Calculated properties

## Ti3TaW (#12)
r²SCAN results
field gradient Vzz (Ta): 10.0 ×10²¹ V/m²
field gradient's asymmetry (Ta): 0.04
quadrupole coupling size (Ta): 769 MHz
highest NQR line (Ta): 165 MHz
field gradient Vzz (W): 7.72 ×10²¹ V/m²
field gradient's asymmetry (W): 0.87

## AgAlP2S6 (#43), H interstitial defect, in the growth regime where the defect forms most readily
r2SCAN with HSE06 band edges results
formation energy with Fermi level at valence band top (charge +1): -0.02 eV
formation energy with Fermi level at valence band top (charge 0): 2.03 eV
formation energy with Fermi level at valence band top (charge -1): 3.37 eV

## CoNiCd2 (#123)
GGA-PBEsol results
elastic constant C12: 104.0 GPa
elastic constant C13: 121.0 GPa
elastic constant C33: 130.6 GPa
elastic constant C44: 87.96 GPa
largest spin moment on one atom: 1.214 μB
Poisson's ratio (Hill average): 0.353

## Fe2P-type Ni2P
r²SCAN results
reflectance (450 nm): 47 %
reflectance (550 nm): 50 %
reflectance (633 nm): 50 %
reflectance (650 nm): 52 %

## Cu2ZnGeTe4 (Aem2)
HSE06 results
remark: doubtful: it includes the strain energy of another functional's geometry
formation energy: -0.24 eV per atom

## BaNi2N4 (#65)
r²SCAN results
mean Bader charge (Ba): 1.49 e
mean Bader charge (Ni): 0.34 e
mean Bader charge (N): -0.54 e

## BaCaBiSbO6 (#146)
HSE06 results
calculated smallest direct gap: 3.940 eV

## film of tetragonal YSi2 (001) on Bi2O2Se (112)
r2SCAN+rVV10 results
shortest distance across: 1.68 Å

## TiTaNiPt (#99)
r²SCAN results
width of hyperbolic range: 0.00 eV
mean interband ε2 from 800 to 2500 nm: 42

## LaRh2P2 (I4/mmm)
PET-OMat-S (machine-learned potential) results
elastic constant C44: 1.81 GPa
Poisson's ratio (Hill average): 0.402
longitudinal speed of sound in a polycrystal: 4.061 km/s
transverse speed of sound in a polycrystal: 1.645 km/s
elastic Debye temperature: 212.9 K

## Ta2O5 (#65), (100) in-plane biaxial strain of +2.4%
vdW-DF-cx results
calculated band gap: 2.02 eV
experiment: Ta2O5 (phase not stated): band gap 4.0 eV (n-type)

## film of TeO3 (10-11) on rhombohedral Al2O3 (01-12), fit 3
r2SCAN+rVV10 results
work of separation: 1.94 J/m²
shortest distance across: 1.75 Å
interface dipole: 2.75 eV

## Sr2ZrOsO6 (#12)
HSE06 results
calculated least direct gap: 1.40 eV

## La2Be2GeO7 (P-421m)
r²SCAN results
rms displacement at 298 K (La, c): 0.070 Å
rms displacement at 298 K (La, perpendicular to c): 0.063 Å
rms displacement at 298 K (Be, c): 0.070 Å
rms displacement at 298 K (Be, perpendicular to c): 0.078 Å
rms displacement at 298 K (Ge, c): 0.061 Å
rms displacement at 298 K (Ge, perpendicular to c): 0.057 Å

## CsRb3K4Br8 (#166)
r2SCAN+rVV10 results
calculated band gap: 4.89 eV

## HfZn2Ga (#123)
r²SCAN results
colour CIELAB (L*): 77
colour CIELAB (a*): -5
colour CIELAB (b*): -3
colour CIELAB (C*): 6

## In2Te3 (#44)
r2SCAN+rVV10 results
bulk modulus: 25 GPa

## C6H16Br4Cu2N2 (#14)
r2SCAN+rVV10 results
volume: 10.8 Å³ per atom
experiment: volume 11.35 Å³/atom (293 K, diffraction)

## Au7ZnIn2Sb2 (#139)
r²SCAN results
field gradient Vzz (Zn): 1.16 ×10²¹ V/m²
field gradient's asymmetry (Zn): 0.00
quadrupole coupling size (Zn): 3.42 MHz
highest NQR line (Zn): 1.03 MHz
field gradient Vzz (In): -21.5 ×10²¹ V/m²
field gradient's asymmetry (In): 0.00

## MgSnGe2O6 (#15), (0 0 1) surface, 5.4 Å thin film
HSE06 results
surface energy: 0.55 J/m²

## CaSc2O4 (Cmcm)
r²SCAN results
vibrational free energy (50 K): 65 meV/atom
vibrational free energy (100 K): 64 meV/atom
vibrational free energy (200 K): 58 meV/atom
vibrational free energy (298 K): 43 meV/atom
vibrational free energy (600 K): -36 meV/atom
vibrational free energy (1000 K): -198 meV/atom

## BaYb2CoO5 (#62)
r2SCAN+U results
electrons per atom (filled shells, Ba 5p): 5.8
band centre from the valence band top (filled shells, Ba 5p): -11.86 eV
electrons per atom (filled shells, Yb 5d): 1.2
band centre from the valence band top (filled shells, Yb 5d): -3.60 eV
electrons per atom (filled shells, Yb 4f): 13.1
band centre from the valence band top (filled shells, Yb 4f): -1.82 eV

## MgRh2In2 (#74)
r²SCAN results
states at the Fermi level per eV per atom of its element (Rh 4d): 0.31
states at the Fermi level per eV per atom of its element (In 5s): 0.037
states at the Fermi level per eV per atom of its element (In 5p): 0.26

## C7H7ClN4 (#14)
r2SCAN+rVV10 results
energy above hull: 325 meV/atom
cohesive energy: 4.77 eV/atom
density: 1.50 g/cm³

## TaNbCo (#127), superlattice with 1/1 periodicity
r²SCAN results
density of states within about 0.4 eV of the Fermi level: 0.894 states/eV per atom

## Fr2CrSe2 (#72)
HSE06 results
calculated band gap: 2.17 eV

## KLi2BiCl6 (R-3)
r2SCAN shifted to the HSE06 gap with spin–orbit coupling results
onset of direct absorption at 1 per μm: 3.91 eV
calculated onset above band gap: 0.03 eV
onset of direct absorption at 10 per μm: 3.91 eV
direct absorption at 589 nm: 0.00 per μm
efficiency of an ideal solar cell 0.5 μm thick by direct absorption: 0.1 %

## InTi4S8 (#216)
r²SCAN results
mean Bader charge (In): 1.37 e
mean Bader charge (Ti): 1.77 e
mean Bader charge (S): -1.06 e

## Fe3AlC (#166)
r²SCAN results
vibrational free energy (50 K): 58 meV/atom
vibrational free energy (100 K): 57 meV/atom
vibrational free energy (200 K): 46 meV/atom
vibrational free energy (298 K): 27 meV/atom
vibrational free energy (600 K): -68 meV/atom
vibrational free energy (1000 K): -251 meV/atom

## Y3Ni (Pnma), (110) surface, 8.3 Å film
PET-OMat-S (machine-learned potential) results
surface energy: 0.88 J/m²

## SrZr4(AsO4)6 (#148), Sr monovacancy
r2SCAN with HSE06 band edges results
emission width at 300 K (electron capture at charge -1): 0.83 eV

## ordered Hf0.5Ti0.5O2 (#88), F replacing O
r2SCAN with HSE06 band edges results
remark: further charges may be stable
unpaired electrons (charge +1): 0.00
unpaired electrons (charge 0): 1